DFT results

[r2SCAN+rVV10] hexagonal CsCu₃Se₃ (P6₃/mcm), (0001)-oriented surface: γ_surf = 0.15 J/m^2
[r2SCAN + SOC] monoclinic C₁₂H₁₅N₇O₂ (P2₁/m): VB spin splitting = 0.00 meV, α (VB spin splitting) = 0.00 eV Å, spin splitting of the conduction band = 0.00 meV, coefficient α of the linear-in-k spin splitting in the conduction band = 0.00 eV Å
[r2SCAN] monoclinic Ag₂Ca₃Sr₂ (C2/m): bare conduction-electron plasma energy Ep = 3.41 eV, minimum Drude plasma frequency over polarization directions = 3.28 eV, lowest plasmon energy ħω_pl = 4.19 eV, energy width of the transparent range above the plasmon = 0.00 eV, negative of the ratio of the real to the imaginary part of the permittivity at 633 nm = 1.7, percentage of solar radiation absorbed by an opaque slab = 26 %
[PBE0] rutile O₂Sn (P4₂/mnm), tantalum-vacancy pair (TaSn–VSn) (remark: the host may rearrange around Ta_Sn–v_Sn(0); Ta_Sn–v_Sn can rearrange into a lower defect; the host may rearrange around v_Sn(-1); v_Sn can rearrange into a lower defect): pair binding energy for (Ta_Sn–V_Sn)⁰ formed from Ta_Sn⁺ + V_Sn⁻ (energy cost of separating the pair) = 2.06 eV
[r2SCAN] tetragonal As₄Cu₃La₂Pd (P-4m2): average volume per atom = 18.7 Å³ per atom
[r2SCAN+rVV10 with HSE06 band edges] Pmc2₁ ScAlN₂ (100) [wurtzite (11-20)] grown on F-43m CdTe (110): hole barrier from ScAlN₂ into CdTe = -0.26 eV, electron barrier from CdTe into ScAlN₂ = 2.66 eV
[PET-OMAD-S (machine-learned potential)] B19 IrW (Pmma), uniaxial [001] strain of -1.2%: average volume per atom = 14.6 Å³ per atom [measured: unstrained IrW (Pmma): volume 14.78 Å³/atom (diffraction)]
[r2SCAN] tetragonal AlFH₄K₂ (P4/mmm): K 3p electron count per atom (filled states) = 6.0, mean energy of the filled potassium 3p states measured from the valence band edge = -13.63 eV, Al 3p electron count per atom (filled states) = 1.6, mean energy of the filled aluminum 3p states measured from the valence band edge = -3.10 eV, H 1s electron count per atom (filled states) = 1.4, mean energy of the filled hydrogen 1s states measured from the valence band edge = -2.16 eV
[r2SCAN+rVV10] cubic Ac₄AlTe₃ (Pm-3m): average volume per atom = 37.3 Å³ per atom
[r2SCAN+U] NiUO4 (Imma): hole effective mass along the b axis = 2.4 m_0, hole eff. mass (c direction) = 2.6 m_0, hole eff. mass (a direction) = 11 m_0
[r2SCAN] 15R-CSi (R3m): static relative permittivity = 9.9 [measured: static permittivity 9.7 (15R, in the basal plane)]
[SevenNet-0 (machine-learned potential)] monoclinic As₃Sc₆Se₂Te (C2/m) (remark: without LO-TO splitting): highest phonon wavenumber at q = 0 (without LO–TO splitting) = 210 cm⁻¹
[HSE06] monoclinic Ba₆I₃SbTe₂ (C2/m): calculated band gap with SOC = 0.00 eV
[r2SCAN+rVV10] Fd-3m LaRh₂ (100)/P6/mmm LaCu₂ (10-11) junction: interfacial work of separation = 2.94 J/m^2, minimum interfacial distance = 2.48 Å, ΔΦ (LaRh₂ relative to LaCu₂) = 0.69 eV
[r2SCAN] tetragonal AsBaGaIr₂ (I4mm): Drude plasma frequency = 3.0 eV, root mean square electron velocity on the Fermi surface = 0.60 ×10⁶ m/s, logarithmic average phonon frequency ω_log = 12 meV, coupling-weighted RMS phonon energy = 16 meV, Eliashberg function moment 2∫ω α²F(ω) dω = 45 meV², phonon energy at 50% of the integrated e-ph coupling strength λ = 11 meV
[r2SCAN+DMFT at 600 K with a fixed double counting] monoclinic Mn₄Nb₃Si₄Zr (Pm), double counting: fixed, bands: r2scan, kelvin: 600: proportion of states on the magnetic ions at the poorer edge of the DMFT band gap, defined as 0 if the gap is absent or set by a broad band = 0.00 %
[r2SCAN + SOC] triclinic C₁₁H₁₆N₂O₆Zn (P1), conduction electrons (remark: The electrons are so heavy that they may hop rather than move in bands, which the calculation assumes): Seebeck coefficient S at T = 300 K and doping concentration 1e+18 cm⁻³ = -731 μV K⁻¹, Seebeck coefficient S at T = 300 K and doping concentration 1e+19 cm⁻³ = -533 μV K⁻¹, Seebeck coefficient S at T = 300 K and doping concentration 1e+20 cm⁻³ = -334 μV K⁻¹, Seebeck coefficient S at T = 300 K and doping concentration 1e+21 cm⁻³ = -130 μV K⁻¹
[r2SCAN+rVV10 with HSE06 band edges] orthorhombic GeLaSe₄Tl (Pbca), vanadium at the germanium position, in the growth environment that most promotes this defect: energy of formation for net charge +1 with the electron chemical potential at the VBM = -0.22 eV, energy of formation for net charge 0 with the electron chemical potential at the VBM = 0.66 eV, energy of formation for net charge -1 with the electron chemical potential at the VBM = 1.83 eV
[r2SCAN] tetragonal AlFeZr₄ (P4/mcc): principal EFG component Vzz at the Al site = 1.17 ×10²¹ V/m², quadrupole asymmetry parameter for aluminum = 0.00, Al NQCC (absolute value) = 4.14 MHz, position of the highest-frequency peak in the aluminum NQR spectrum = 1.24 MHz
[r2SCAN] LiCaBiF6 (P-31c): minimum lithium–fluorine bond distance d_min = 2.06 Å, minimum calcium–fluorine bond distance d_min = 2.24 Å, minimum bismuth–fluorine bond distance d_min = 2.28 Å
[r2SCAN] Ca2NAt (R-3m), at 300 K: median free path of the heat carriers = 19 nm, median velocity of the phonons responsible for heat conduction = 2.2 km/s, κ-weighted median phonon relaxation time = 11 ps
[r2SCAN+rVV10 shifted to the HSE06 gap] monoclinic AsCdHRb₂ (P2₁/m): index of refraction at 589 nm for light polarized 37° from the c-axis = 2.52, index of refraction at 18° to the a-axis for a wavelength of 589 nm = 2.60, refractive index nb at 589 nm = 3.47
[r2SCAN] orthorhombic BaGd₂O₅Zn (Pnma): elastic tensor component C44 = 53.7 GPa, elastic tensor component C55 = 80.8 GPa, elastic tensor component C66 = 33.9 GPa
[r2SCAN] tetragonal GaNi₃Sn₄Y₂ (P-4m2): density ρ = 7.57 g/cm3